DFT results

r²SCAN+rVV10 gives Cd2BrCl3 (Pm) an E above hull of 3 meV/atom, an atomisation energy per atom of 2.68 eV/atom and a density of 4.41 g cm⁻³.

r²SCAN+rVV10 predicts that hexagonal Ti2AlC(0001) on an orthorhombic Sr3P4(010) substrate (remark: this method failed a lab check: work of separation) has an ideal work of separation (W_sep) of 2.96 J/m².

r²SCAN shifted to the HSE06 gap predicts that gold(II) sulfate (AuSO4) (#15) has a refractive index extrapolated to infinite wavelength of 1.89, an optical dielectric constant of 3.58, a refractive index at 589 nm of 2.04, a double refraction at long wavelengths of 0.222, a birefringence at a wavelength of 589 nm of 0.344 and a direct absorption edge (α = 1 μm⁻¹) of 2.47 eV.

r²SCAN+U+rVV10 predicts that CuNOF6 (011) (#5) has a surface energy of 0.0 J/m².

r²SCAN predicts that the point defect H_i in HfW2B4 (#71) has a change in total magnetization of the cell upon insertion of one H atom of 0.00 Bohr magnetons.

r²SCAN predicts that calcium gallate (CaGa2O4) (#33) (600 K) has a median mean free path Λ of thermal energy carriers of 9.3 nm, a median group speed of heat-conducting phonon modes of 2.5 km/s and a median phonon scattering time for heat-carrying modes of 3.0 ps.

r²SCAN shifted to the HSE06 gap gives PbGe(BO3)2 (#148) a direct absorption edge (α = 1 μm⁻¹) of 6.04 eV, a theoretical blueshift of the absorption onset from the bandgap of 0.59 eV, a direct absorption edge (α = 10 μm⁻¹) of 6.04 eV, a direct absorption coefficient at 589 nm of 0.00 per μm and an ideal solar cell efficiency for a 0.5 μm thick absorber with direct absorption only of 0.0 %.

r²SCAN gives PrSmTe3 (Pnma) a density of 6.83 g cm⁻³ and an E_hull (compound itself excluded from the hull) of -9 meV/atom.

r²SCAN gives CaPt7Sb2P2 (#139) a L* of 81, a CIELAB a* (+ red, − green) of -2, a CIE b* of 0.00 and a chroma C* of 2.

r²SCAN gives cubic Laves phase CaRh2 an incompressibility of 137 GPa.

HSE06+SOC gives electron transport in lanthanum beryllate (La2Be2O5) (#15) a peak relaxation-time-normalized power factor at room temperature of 18 ×10¹⁰ W/(m K² s), a peak relaxation-time-normalized power factor at 600 K of 33 ×10¹⁰ W/(m K² s) and a peak relaxation-time-normalized power factor at 900 K of 39 ×10¹⁰ W/(m K² s).

r²SCAN predicts that Ti2TaW6 (#12) has a density of states at the Fermi energy of 0.85 per eV per atom.

HSE06+SOC predicts that holes in magnesium tetraboride (MgB4) (#62) has a S (900 K, doping 1e+18 cm⁻³) of 201 μV K⁻¹, a S (900 K, doping 1e+19 cm⁻³) of 292 μV K⁻¹ and a S (900 K, doping 1e+20 cm⁻³) of 128 μV K⁻¹.

r²SCAN predicts that Pb2Ti4O9F2 (#12) (300 K) has a lattice thermal conductivity κ_L in the a direction of 1.6 W m⁻¹ K⁻¹, a κ_L,b of 2.9 W m⁻¹ K⁻¹ and a lattice thermal conductivity along the c axis of 1.6 W m⁻¹ K⁻¹.

r²SCAN+rVV10 with HSE06 band edges predicts that the point defect Fe_Sr in Sr4As2O (#139) (Wyckoff position 4c at (0, 0.5, 0), growth conditions giving the defect its lowest formation energy) has a formation energy with the Fermi level at midgap of 1.51 eV.

r²SCAN predicts that LaYIn6 (111) (#123) has a work function φ of 3.7 eV.

HSE predicts that dicopper antimonide (Cu2Sb) (#129) has a V/N of 16 Å3/atom. In experiments on Cu2Sb (P4/nmm), the volume is 16.28 Å³/atom (diffraction).

r²SCAN+SOC predicts that TiNbFe2 (#123) has a Nb orbital moment for magnetization along the a axis of -0.013 Bohr magnetons.

HSE gives In3Al5PAs7 (#6) a theoretical minimum direct band gap of 1.917 eV and a median energy of optical excitations of 4.928 eV.

HSE gives Bi2TeS3 (#1) a theoretical band gap E_g of 1.1 eV.

MACE-MPA-0 (machine-learned potential) gives BaLuTe2 (#166) a lowest optical-branch frequency at the BZ center (negative for an imaginary mode) of 63.87 cm^-1.

HSE06+SOC gives TeSe4 (#9) an intrinsic S(600 K) along the σ_max axis of 430 μV K⁻¹, an intrinsic S(900 K) along the σ_max axis of 318 μV K⁻¹, a Seebeck coeff. (intrinsic, 2nd most conductive direction, 600 K) of 353 μV K⁻¹, a Seebeck coeff. (intrinsic, 2nd most conductive direction, 900 K) of 277 μV K⁻¹, a thermoelectric power of the undoped crystal along its least conducting principal axis at 600 K of -962 μV K⁻¹ and a thermoelectric power of the undoped crystal along its least conducting principal axis at 900 K of -642 μV K⁻¹.

r²SCAN+SOC predicts that chromium germanium telluride (CrGeTe3) (#148) has a Cr orbital moment for magnetization along the a axis of 0.029 Bohr magnetons.

r²SCAN+SOC predicts that holes in Ga3AsSe3 (Cm) (remark: The undoped crystal's own electrons and holes change the coefficient by 10 μV/K or more up to 10¹⁸ per cm³ at 900 K, and the second set's often at heavier doping and lower temperature too. Those values hang on the gap, and on giving electrons and holes the same relaxation time. r2SCAN usually makes a gap too narrow. HSE06 gives these bands a gap of 1.31 eV) has a S (900 K, doping 1e+18 cm⁻³) of 287 μV K⁻¹, a S (900 K, doping 1e+19 cm⁻³) of 480 μV K⁻¹, a S (900 K, doping 1e+20 cm⁻³) of 288 μV K⁻¹ and a S (900 K, doping 1e+21 cm⁻³) of 91 μV K⁻¹.